Simulation summary

With DFT-HSE06, we obtain for Cs2YbP2O7 (Cm) a calculated band gap of 2.33 eV.

Calculations on CrPt3 (I4/mmm) (spins up-up-down-down) with DFT (LDA) yield a density of states within about 0.4 eV of the Fermi level of 1.103 states/eV per atom, a largest spin moment on one atom of 1.988 μB and an energy relative to the parallel start of -27.80 meV per Cr atom. In the lab, CrPt3 (Pm-3m) shows an ordered moment of 2.88 μB (for Cr, polarized neutron diffraction).